DFT results

r²SCAN+rVV10 run on thallium aluminum sulfide (TlAlS2) (space group C2/c, no. 15) (remark: without LO-TO splitting) finished: highest-frequency Γ mode without LO–TO splitting = 499 cm^-1
r²SCAN run on D03 Mg3Pr finished: average Pr Bader charge = 0.52 e, average Mg Bader charge = -0.17 e
r²SCAN run on AgGaSiS4 (space group I-4) finished: sulfur 3p occupation number per atom = 4.6, DOS-weighted average of E − E_VBM over occupied S 3p states = -2.76 eV
r²SCAN shifted to the HSE06 gap + spin-orbit coupling run on PbAt2 (space group P63mc) finished: zero-frequency electronic refractive index = 3.18, ε_inf = 10.1, refractive index at a wavelength of 589 nm = 3.61, Δn (long-wavelength limit) = 0.290, refractive-index anisotropy at 589 nm = 0.177, photon energy at which the direct absorption coefficient reaches 1 μm⁻¹ = 0.94 eV
r²SCAN run on thorium protactinium nickel arsenide (ThPaNi2As2) (space group P-3m1, no. 164) finished: volume-normalized absorption cross section of a small nanosphere in water (400–700 nm) = 13 μm²/μm³, volume-normalized absorption cross section of a small nanosphere in water (700–1350 nm) = 4.8 μm²/μm³
r²SCAN+rVV10 run on Mg3SrSiN4 (space group I41/a, no. 88) finished: formation energy from the elements = -1.24 eV per atom
r²SCAN run on Sc2CBi (space group P63/mmc, no. 194) finished: ρ × λ (worst axis) = 143 ×10⁻¹⁶ Ω m²
r²SCAN with HSE06 band edges run on Ag3AsS4 (space group Pmn21, no. 31), N_S center, at (0, 0.1, 0.61), Wyckoff 2a finished: (−1/0) CTL above the VBM = 0.68 eV, (−1/0) CTL below the CBM = 0.89 eV
r²SCAN run on intermetallic Nb6WRh (space group Pm-3, no. 200) finished: Nb–Nb nearest-neighbor distance = 2.59 angstrom, minimum Nb–Rh interatomic distance = 2.90 angstrom, minimum Nb–W interatomic distance = 2.90 angstrom
r²SCAN+rVV10 run on barium cerium gold selenide (BaCeAuSe3) (space group Cmcm, no. 63) finished: density-of-states mass of conduction electrons = 1.7 m_e, conduction-band effective DOS at 300 K = 5.6e+19 cm⁻³, energy of the next same-spin conduction band above the lowest conduction band = 0.00 eV, hole density-of-states effective mass = 31 m_e, N_V (300 K) = 4.3e+21 cm⁻³, VB1–VB2 splitting in the spin channel of the VBM = 0.00 eV
r²SCAN run on CuNbO3 (space group R-3c) finished: cell volume per atom = 11.0 Å^3/atom; vs experiment: CuNbO3 (C2/m): volume 13.54 Å³/atom (diffraction)
r²SCAN+rVV10 run on C12H6N4O2Zn (space group Pc, no. 7) finished: hole mass 13° off the a-axis = 1.1 m_e, m_h* (13° from c*) = 2.0 m_e, m_h* along b = 40 m_e
r²SCAN+rVV10 shifted to the HSE06 gap run on lithium yttrium uranium selenide (Li2Y2USe6) (space group C2/m, no. 12) finished: index of refraction at 589 nm for light polarized perpendicular to the ab-plane = 2.37, refractive index for 589 nm light polarised at an angle of 24° to the a-axis = 2.53, principal refractive index at 589 nm (24° from b) = 2.54
r²SCAN+rVV10 run on K2Ce2PuSe6 (space group C2/m) finished: PDOS(E_F) of cerium 5d orbitals per eV per atom of Ce = 0.031, PDOS(E_F) of cerium 4f orbitals per eV per atom of Ce = 4.87, PDOS(E_F) of plutonium 6d orbitals per eV per atom of Pu = 0.008, PDOS(E_F) of plutonium 5f orbitals per eV per atom of Pu = 3.93, PDOS(E_F) of selenium 4p orbitals per eV per atom of Se = 0.037
r²SCAN+U run on CoBa2Si2O7 (space group P-421m, no. 113), calculated at 300 K finished: cutoff frequency for 50% of the phonon heat transport = 41 cm^-1, cutoff frequency for 90% of the phonon heat transport = 140 cm^-1
r²SCAN+rVV10 run on actinium aluminum telluride (Ac4AlTe3) (space group Pm-3m, no. 221) finished: wavelength of the reflectance dip = 410 nm, reflectivity at the dip = 23 %
r²SCAN+U+rVV10 run on cesium lead vanadium bromide (CsPb2VBr8) (space group P-1, no. 2) finished: ΔE_hull = 26 meV per atom, ρ = 5.16 g/cc, ΔE_f with SOC = -1.175 eV per atom
r²SCAN run on AgSiP (space group R3m, no. 160) finished: phonon cutoff frequency = 531 cm^-1, highest zone-center longitudinal optical phonon frequency = 531 cm^-1, mean phonon frequency = 249 cm^-1, Debye temperature θ_D from the average phonon frequency = 477 K, largest phonon band gap = 144 cm^-1, E_ZPE = 46.3 meV per atom
r²SCAN+rVV10 run on intermetallic SrPtBi (space group I41md, no. 109) finished: PDOS(E_F) of strontium 4d orbitals per eV per atom of Sr = 0.19, PDOS(E_F) of platinum 5d orbitals per eV per atom of Pt = 0.28, PDOS(E_F) of bismuth 6s orbitals per eV per atom of Bi = 0.017, PDOS(E_F) of bismuth 6p orbitals per eV per atom of Bi = 0.47
DD-r²SCANH with spin-orbit coupling run on Cu2BaGeSe4 (space group P3121, no. 152) finished: difference between the lowest direct and fundamental band gaps (E_dir − E_g) in DD-r2SCANH = 0.00 eV
r²SCAN run on PdCuTeO6 (space group C2/c, no. 15) finished: VB1–VB2 splitting in the spin channel of the VBM = 0.00 eV
r²SCAN run on intermetallic TaPd2 (space group Immm, no. 71), -1.5% (100) biaxial strain (remark: without LO-TO splitting) finished: highest-frequency Γ mode without LO–TO splitting = 217 cm^-1
r²SCAN+rVV10 run on aluminum silicon lanthanum oxide glass (Al0.67Si0.17La0.16O1.585) (remark: a learned potential made the glass) finished: Cahill–Pohl κ_min at 300 K = 1.2 W/(m K), high-T Cahill-Watson-Pohl minimum thermal conductivity = 1.4 W/(m K), longitudinal wave velocity = 6.26 km s⁻¹, shear wave velocity = 3.43 km s⁻¹
r²SCAN run on palladium niobium sulfide (PdNb3S6) (space group R-3, no. 148) finished: cell volume per atom = 18.5 Å^3/atom